{"formula": "Mg₂HfIn₄", "sg": "Cmmm", "xc": "r2SCAN meta-GGA", "B_0 [GPa]": 60}
{"formula": "perovskite SrBiO₃", "case": "point defect V_O, 4e (0.23, 0.69, 0.45)", "xc": "HSE06 hybrid DFT", "remark": "further charges may be stable", "ε(2+/0) − E_v [eV]": 0.43, "E_c − ε(2+/0) [eV]": 0.76}
{"formula": "PdCrO₄", "sg": "Cmcm", "xc": "r2SCAN meta-GGA", "VB1–VB2 splitting in the spin channel of the VBM [eV]": 0.01}
{"formula": "Ga₂SeS", "sg": "P3̄m1", "xc": "r2SCAN+rVV10", "effective mass of holes in the a–b plane [m_0]": 2.1, "m_h* along c [m_0]": 0.18}
{"formula": "CaCrF₅", "sg": "C2/c", "xc": "r2SCAN+U and HSE06", "electronic part of the relative permittivity (ε_el)": 2.15, "ionic contribution to the dielectric constant": 3.38, "real part of the refractive index": 1.47, "linear birefringence": 0.029, "sub-bandgap reflectance": 0.036, "electronic polarizability α_e [Å³ per formula unit]": 6.55}
{"formula": "chalcopyrite cadmium germanium arsenide", "xc": "optB86b-vdW", "C33 [GPa]": 73.6, "C44 [GPa]": 37.0, "C66 [GPa]": 35.3, "experiment": "C33 = 83.4 GPa (chalcopyrite, single crystal, 290 K, ultrasonic wave velocity), C44 = 42.1 GPa (chalcopyrite, single crystal, 290 K, ultrasonic wave velocity), C66 = 42.3 GPa (single crystal)"}
{"formula": "catangasite (Ca₃Ga₃TaSi₂O₁₄)", "xc": "rVV10", "C33 [GPa]": 210, "C44 [GPa]": 24.7, "C66 [GPa]": 37.5, "experiment": "C33 = 227.3 GPa (296 K, at constant electric field), C44 = 39.02 GPa (4.2 K, ultrasonic pulse-echo), C66 = 40.6 GPa (impedance and pulse-echo)"}
{"formula": "Ba₇SrTi₈O₂₄", "sg": "I4mm", "case": "(110) slab, top layer half a plane of O, then Ba₃SrTi₄O₄, from the bulk band edges", "xc": "HSE06 hybrid DFT", "surface electron affinity [eV]": 3.63}
{"formula": "L10 NiPt", "sg": "P4/mmm", "xc": "r2SCAN meta-GGA", "G-modulus [GPa]": 100, "Young's modulus E [GPa]": 263}
{"formula": "UCr₂Al₂₀", "sg": "Fd3̄m", "case": "(111) slab, top layer 3 Al, then 3 Al and 6 Al", "xc": "r2SCAN meta-GGA", "electron work function [eV]": 4.40}
{"formula": "Nb₃W₂S₁₀", "sg": "P3̄m1", "case": "pH: 7", "xc": "a Pourbaix diagram (r2SCAN, with tabulated energies of ions and oxides)", "aqueous decomposition free energy ΔG_pbx at 1.23 V and pH 7 [eV atom⁻¹]": 6.25, "proportion of atoms other than O and H forming aqueous or gaseous species at 1.23 V and pH 7 [%]": 80}
{"formula": "AgPdF3", "sg": "P21/m", "case": "at 300 K", "xc": "r2SCAN meta-GGA", "lattice thermal conductivity along the a axis [W/mK]": 1.1, "κ_ph ∥ b [W/mK]": 2.5, "lattice thermal conductivity along the c axis [W/mK]": 1.5}
{"formula": "corundum-type indium(III) oxide", "case": "(0001) slab, 9.7-Å-thick slab", "xc": "LAK", "theoretical E_g^dir [eV]": 2.114, "experiment": "bulk In2O3 (cubic, Ia-3): band gap = 2.8 eV (direct)"}
{"formula": "ZnZrN2", "sg": "Pna21", "xc": "r2SCAN meta-GGA", "theoretical energy gap [eV]": 2.98}
{"formula": "V₃CrPt₁₂", "sg": "Im3̄m", "xc": "SCAN+rVV10", "remark": "doubtful: it includes the strain energy of another functional's geometry", "formation energy [eV atom⁻¹]": -0.59}
{"formula": "MgV4S8", "sg": "F-43m", "case": "(001) surface, 9.7 Å film", "xc": "PET-OMat-S+D3(BJ) (machine-learned potential)", "γ_surf [J m-2]": 0.57}